First-principles data

With r²SCAN+rVV10, we obtain for C17H12FNO [P-1, triclinic] a nearest neighbours (H–N) of 1.02 Å, a nearest neighbours (C–H) of 1.08 Å, a nearest neighbours (C–O) of 1.23 Å, a nearest neighbours (C–F) of 1.36 Å and a nearest neighbours (C–C) of 1.37 Å. With r²SCAN+U+rVV10, we obtain for NiSO4 [P21/m, monoclinic] an electron mass within layers of 9.3 m_e, an electron density of states mass of 15 m_e, an effective density of conduction states at 300 K of 1.4e+21 per cm³, a distance to the next conduction band of its spin of 0.03 eV, a hole mass of 4.5 m_e and a hole mass within layers of 3.9 m_e. With HSE06 with spin-orbit coupling where it matters, over all directions, we obtain for In2GeS [I-42d] a mean electron mass of 0.05 m_e. Calculations on TaLu3O7 [C2221, orthorhombic] with GW (G0W0@r²SCAN) yield a calculated least direct gap of 5.75 eV, a quasiparticle weight at valence top of 0.78, a quasiparticle weight at conduction bottom of 0.81, a calculated band gap with spin-orbit coupling of 5.50 eV and a calculated least direct gap with spin-orbit coupling of 5.63 eV. Calculations on SiS2 [P21/c, monoclinic] (evaluated at temperature T = 300 K) with r²SCAN+rVV10 yield a frequency below which heat is carried (50%) of 58 cm-1 and a frequency below which heat is carried (90%) of 221 cm-1. Calculations on HfK2HF5 [Amm2, orthorhombic] with PBEsol yield a calculated band gap of 5.0 eV. Calculations on holes in SrV2O6 [C222] with HSE06 + spin-orbit coupling (remark: The holes are so heavy that they may hop rather than move in bands, which the calculation assumes) yield a highest power factor over relaxation time (300 K) of 5.6 ×10¹⁰ W/(m K² s), a highest power factor over relaxation time (600 K) of 7.1 ×10¹⁰ W/(m K² s) and a highest power factor over relaxation time (900 K) of 7.1 ×10¹⁰ W/(m K² s). Calculations on VZnAsO6 [P-31c, trigonal] with r2SCAN yield a shear modulus of 60.3 GPa, a Young's modulus of 161 GPa, a Poisson ratio of 0.33, a density of 5.27 g/cm³, a hydrostatic bulk modulus of 151 GPa and a universal anisotropy index of 0.97. With HSE06, we obtain for ordered CdS0.25Se0.75 [Pm, monoclinic] a lowest optical phonon at the zone centre (negative if imaginary) of 37.45 cm⁻¹. With r2SCAN, we obtain for Zn2Cu [Cmcm, orthorhombic] a colour CIELAB (L*) of 77, a colour CIELAB (a*) of 2, a colour CIELAB (b*) of -10 and a colour CIELAB (C*) of 11. Calculations on a (01-11)-oriented surface of FeMnS2 [P-3m1, trigonal] with r2SCAN yield a surface ionization energy of 4.8 eV. With HSE06, we obtain for SbCl2F5 [P-1] a calculated least direct gap of 3.03 eV, a calculated band gap with spin-orbit coupling of 2.95 eV and a calculated least direct gap with spin-orbit coupling of 3.00 eV. Calculations on KVO2(SO4)·3H2O [P21, monoclinic] with r2SCAN yield an elastic constant (C11) of 146 GPa, an elastic constant (C12) of 12.9 GPa, an elastic constant (C13) of 25.6 GPa, an elastic constant (C22) of 43.4 GPa, an elastic constant (C23) of 18.6 GPa and an elastic constant (C33) of 46.3 GPa. Calculations on wurtzite InP (uniaxially strained by +1% along [1-100]) with HSE06 yield a calculated smallest direct gap of 1.396 eV. Measurements on InP (P63mc) find a band gap of 1.42 eV (nanostructure, 300 K, photoluminescence). Calculations on GaCuSeS [I212121, orthorhombic] with r²SCAN+rVV10 yield a lattice thermal conductivity in its best direction at 300 K by the Boltzmann equation in r2SCAN of 8.03 W/(m K). Calculations on Zr5C4N [R-3m, rhombohedral] with r2SCAN yield a mean phonon frequency (Zr) of 213 cm-1, a mean phonon frequency (C) of 542 cm-1 and a mean phonon frequency (N) of 432 cm-1. With r²SCAN+rVV10, we obtain for AgY2NaSe4 [P2/m, monoclinic] (uniaxially strained by -1% along [010]) a calculated smallest direct gap of 2.316 eV. With r2SCAN, we obtain for Ni4CrSc [F-43m, cubic] an interband ε2 (3 eV) of 11 and an interband ε2 (5 eV) of 7.3. Calculations on ordered Hg0.5Zn0.5Te [P-4m2, tetragonal] with HSE06 + spin-orbit coupling yield a undoped Seebeck coefficient with scattering by density of states (600 K) of -575 μV/K and a undoped Seebeck coefficient with scattering by density of states (900 K) of -383 μV/K. With r2SCAN, we obtain for Zn3Cs2GeSb4 [C222, orthorhombic] a volume of 32 Å³/atom. With r²SCAN+rVV10, we obtain for NpAc2Tl3Se6 [C2/m, monoclinic] a largest spin moment within a sphere of 3.73 μB. With r²SCAN+rVV10 with HSE06 band edges, we obtain for V(110) deposited on fluorite-type SrF2(111) an electron barrier of 2.30 eV. Calculations on Cd2CaRb2Te4 [C2/m, monoclinic] with r2SCAN yield a lowest optical phonon at the zone centre (negative if imaginary) of 41.74 cm⁻¹, a mean electronic relative permittivity of 5.312 and a long-wavelength refractive index (mean over directions) of 2.305. Calculations on a (001)-oriented surface of Mo2Nb2Zr [Cmcm, orthorhombic] (9.3-Å-thick slab) with r²SCAN+rVV10 yield a work function of 4.6 eV. Calculations on Li2AgNpS4 [P2/m] with r2SCAN yield a mean Bader basin volume (Li) of 3.8 Å³, a mean Bader basin volume (Ag) of 17.6 Å³, a mean Bader basin volume (Np) of 18.2 Å³ and a mean Bader basin volume (S) of 27.5 Å³. Calculations on BiSr2CsO5 [Immm, orthorhombic] with LMBJ yield a mean electron mass of 0.84 m_e. Calculations on a (100)-oriented surface of TaZrN3 [Pnma, orthorhombic] (5.7-Å-thick slab) with r²SCAN+D3(BJ)-ATM yield a surface electron affinity of 4.1 eV. With r2SCAN, we obtain for RbScSnI6 [P312] a r2SCAN gap without the coupling of 2.22 eV. With r2SCAN, we obtain for chalcopyrite AlCuS2 a rms displacement along one axis at 298 K (Cu) of 0.119 Å, a rms displacement along one axis at 298 K (Al) of 0.088 Å and a rms displacement along one axis at 298 K (S) of 0.087 Å. Calculations on Cu2AgTeS [P21/m, monoclinic] with r2SCAN yield a field gradient Vzz (Ag) of -4.39 ×10²¹ V/m², a field gradient's asymmetry (Ag) of 0.04, a field gradient Vzz (Te) of -13.1 ×10²¹ V/m², a field gradient's asymmetry (Te) of 0.43, a field gradient Vzz (S) of 1.73 ×10²¹ V/m² and a field gradient's asymmetry (S) of 0.19. Calculations on CdCeRbTe3 [Cmcm, orthorhombic] with r²SCAN+rVV10 yield a mean Bader basin volume (Rb) of 29.7 Å³, a mean Bader basin volume (Ce) of 22.6 Å³, a mean Bader basin volume (Cd) of 22.8 Å³ and a mean Bader basin volume (Te) of 48.8 Å³. With r2SCAN, we obtain for Ga6Mg5Sc [Immm, orthorhombic] a resistivity times mean free path along worst axis of 12.4 ×10⁻¹⁶ Ω m².